Simulation summary

Cu2Al (Immm); DFT-PBEsol; V/N: 12.3 Å³ per atom
CdZnS2 (P-4m2), at 1.5 GPa; Stillinger-Weber (force field); V/N: 21.7 Å³ per atom
Ag3Cl5 (C2/m), +1% uniaxial strain along [010]; DFT-PBEsol; V/N: 23.7 Å³ per atom
Pb3ZrO8 (P2); DFT-HSE06; V/N: 13.2 Å³ per atom
calcium hexafluorotitanate (C2/m); PET-MAD-S 1.6 (machine-learned potential); V/N: 17.4 Å³ per atom [measured: CaTiF6 (R-3m): volume 16.99 Å³/atom (diffraction)]
In4GaAs3N2 (C2/m); PET-MAD-S 1.6 (machine-learned potential); V/N: 18.5 Å³ per atom
Hf4Rh12P (Im-3m); DFT-r2SCAN; V/N: 15.1 Å³ per atom
Ca3SeC3 (P-6m2), -1.5% uniaxial deformation along [0001]; SG4; V/N: 18.3 Å³ per atom
CoNiCu (P3m1); EAM (force field); V/N: 11.3 Å³ per atom
InAl2PAs2 (P3m1), +1% uniaxial deformation along [0001]; GFN1-xTB (tight binding); V/N: 23.2 Å³ per atom
Ra2CmMoO6 (I4/mmm); r2SCAN+U; V/N: 16.0 Å³ per atom
HfSnS3Se (Pm); r2SCAN+D3(BJ); V/N: 23.6 Å³ per atom
wurtzite-kesterite copper zinc silicon sulfide, +2% uniaxial deformation along [100]; DFT-PBEsol; V/N: 17.7 Å³ per atom [measured: unstrained Cu2ZnSiS4 (Pmn21): volume 18.26 Å³/atom (296 K, diffraction)]
Li5NBr2 (Immm), ε_biax = +1.5% in the (001) plane; DFT-HSE06; V/N: 17.5 Å³ per atom
Pd2AuSn (Fm-3m); DFT-r2SCAN; V/N: 16.8 Å³ per atom
Mg2LaZn2 (I4/mmm), ε_biax = -3% in the (110) plane; SevenNet-l3i5 (machine-learned potential); V/N: 22.3 Å³ per atom
Ba3AlS4Cl (Pnma); r2SCAN+rVV10; V/N: 27.4 Å³ per atom [measured: volume 27.31 Å³/atom (296 K, diffraction)]
SrNi2Si (Pmmn); DFT-r2SCAN; V/N: 18.3 Å³ per atom
NiSbAs (Pmn2_1); r2SCAN+rVV10; V/N: 18.4 Å³ per atom
Cu3ScAl2Se6 (C2); r2SCAN+D3(BJ); V/N: 21.9 Å³ per atom
PdPtAgSb (F-43m); DFT-r2SCAN; V/N: 17.3 Å³ per atom
L12 YPd3; DFT-r2SCAN; V/N: 17.2 Å³ per atom [measured: volume 16.83 Å³/atom (diffraction)]
GeSi7 (Cm), -2.4% biaxial strain in the (001) plane; DFT-r2SCAN; V/N: 19.8 Å³ per atom
CsTi3O(PO4)(P2O7)2 (Cm); DFT-r2SCAN; V/N: 14.5 Å³ per atom
CaPu2F7 (R-3m); r2SCAN+U; V/N: 16.2 Å³ per atom
BaSrCo4P8 (P4/mmm), ε_biax = +2% in the (001) plane; DFT-r2SCAN; V/N: 17.2 Å³ per atom
Nd2InTl (P4/mmm); DFT-r2SCAN; V/N: 30.1 Å³ per atom
Rb2NaAuO (P4/mmm); DFT-r2SCAN; V/N: 28.6 Å³ per atom
Ba4Au2O (I4/mmm); MACE-MPA-0 (machine-learned potential); V/N: 34.9 Å³ per atom
In5NSb4 (Cmmm); DFT-PBEsol; V/N: 24.8 Å³ per atom
CaIn (I4/mmm); DFT-r2SCAN; V/N: 28.2 Å³ per atom
Zr2Ti3Al (R-3m); BEEF-vdW; V/N: 19.1 Å³ per atom